{"formula": "Ca-Zn-Ga compound CaZn5Ga7", "sg": "#44", "xc": "DFT-r2SCAN", "volume [Å³/atom]": 17.1}
{"formula": "Co-Cu-Al compound CoCu6Al7", "sg": "#10", "xc": "DFT-r2SCAN", "volume [Å³/atom]": 12.6}
{"formula": "C4OS5", "sg": "Pc", "case": "at 2 GPa", "xc": "r2SCAN+D3(BJ)", "volume [Å³/atom]": 16.1, "measured": "C4OS5 (Pc) at ambient pressure: volume = 18.66 Å³/atom (294 K, diffraction)"}
{"formula": "HfTi2Pd4Sb4 (hafnium titanium palladium antimonide)", "sg": "#121", "xc": "DFT-r2SCAN", "volume [Å³/atom]": 21.7}
{"formula": "Nb2MnSi3 (niobium manganese silicide)", "sg": "#194", "xc": "DFT-r2SCAN", "volume [Å³/atom]": 13.4}
{"formula": "LaZrNbO6 (lanthanum zirconium niobium oxide)", "sg": "#163", "xc": "SevenNet-l3i5 (machine-learned potential)", "volume [Å³/atom]": 14.8}
{"formula": "Mo-Ni compound MoNi", "sg": "#11", "xc": "mBEEF", "volume [Å³/atom]": 12.7}
{"formula": "TaPt2S2Se4", "sg": "P3m1", "case": "+2% uniaxial strain along [11-20]", "xc": "rev-vdW-DF2", "volume [Å³/atom]": 21.2}
{"formula": "Ti2Ru5AlB2 (titanium ruthenium aluminum boride)", "sg": "#127", "xc": "DFT-r2SCAN", "volume [Å³/atom]": 12.4}
{"formula": "Mo-Nb compound Mo3Nb", "sg": "#63", "xc": "PET-OMat-S (machine-learned potential)", "volume [Å³/atom]": 16.3}
{"formula": "ThSi (thorium silicide)", "sg": "#225", "xc": "DFT-r2SCAN", "volume [Å³/atom]": 27.7, "measured": "ThSi (Pnma): volume = 24.08 Å³/atom (diffraction)"}
{"formula": "InMo3Se4 (indium molybdenum selenide)", "sg": "#2", "xc": "DFT-r2SCAN", "volume [Å³/atom]": 21.7}
{"formula": "Zr-Ta-Ir compound ZrTaIr2", "sg": "#38", "xc": "DFT-r2SCAN", "volume [Å³/atom]": 17.3}
{"formula": "Ac2TcO5", "sg": "I4/m", "xc": "DFT-r2SCAN", "volume [Å³/atom]": 16.2}
{"formula": "SbClBr2", "sg": "P1", "xc": "rVV10", "remark": "doubtful: it relaxed to a cell whose proportions differ from the given one's by over 8%", "volume [Å³/atom]": 33.4}
{"formula": "Y8Si11", "sg": "Imm2", "xc": "DFT-r2SCAN", "volume [Å³/atom]": 20.5}
{"formula": "BeHg4Se5", "sg": "I-4", "case": "-1.6% biaxial strain in the (100) plane", "xc": "PET-OMat-S (machine-learned potential)", "volume [Å³/atom]": 27.1}
{"formula": "V2N", "sg": "I41/amd", "xc": "MACE-MPA-0 (machine-learned potential)", "volume [Å³/atom]": 10.7}
{"formula": "Ga18O19(AsO4)5(NO3)", "sg": "P1", "xc": "HSEsol", "volume [Å³/atom]": 11.0}
{"formula": "Ag2 Ge1 O4 Sr1", "sg": "#23", "xc": "DFT-r2SCAN", "volume [Å³/atom]": 14.7}
{"formula": "ScZr3N (scandium zirconium nitride)", "sg": "#221", "xc": "DFT-r2SCAN", "volume [Å³/atom]": 19.1}
{"formula": "Cd1 Mg1 S2 Se2 Zn2", "sg": "#5", "xc": "DFT-r2SCAN", "volume [Å³/atom]": 23.3}
{"formula": "Y-Ta-Ni-Sn compound YTaNi2Sn2", "sg": "#160", "xc": "MACE-MPA-0 (machine-learned potential)", "volume [Å³/atom]": 19.6}
{"formula": "C21H12OS2", "sg": "#13", "xc": "r2SCAN+rVV10", "volume [Å³/atom]": 10.2, "measured": "volume = 10.89 Å³/atom (293 K, diffraction)"}
{"formula": "Co-Ir compound CoIr3", "sg": "#65", "xc": "DFT-r2SCAN", "volume [Å³/atom]": 13.6}
{"formula": "CaZrWO6 (calcium zirconium tungsten oxide)", "sg": "#149", "xc": "DFT-r2SCAN", "volume [Å³/atom]": 13.5}
{"formula": "Hf-Ti-Mn-Au compound HfTiMnAu", "sg": "#99", "xc": "r2SCAN+rVV10", "volume [Å³/atom]": 16.0}
{"formula": "NiPdB (nickel palladium boride)", "sg": "#43", "xc": "DFT-r2SCAN", "volume [Å³/atom]": 10.8}
{"formula": "Y4RuCu3", "sg": "P4/mmm", "xc": "DFT (LDA)", "volume [Å³/atom]": 18.9}
{"formula": "Ca2PdNiZn", "sg": "Imm2", "case": "-1.5% biaxial strain in the (001) plane", "xc": "HSE12s", "volume [Å³/atom]": 20.4}
{"formula": "B2 Cd2 Rh5 Si1", "sg": "#25", "case": "spin polarisation off", "xc": "DFT-r2SCAN", "volume [Å³/atom]": 13.2}
{"formula": "K2P2O5F2", "sg": "C2/c", "xc": "DFT-r2SCAN", "volume [Å³/atom]": 15.6, "measured": "volume = 15.64 Å³/atom (diffraction)"}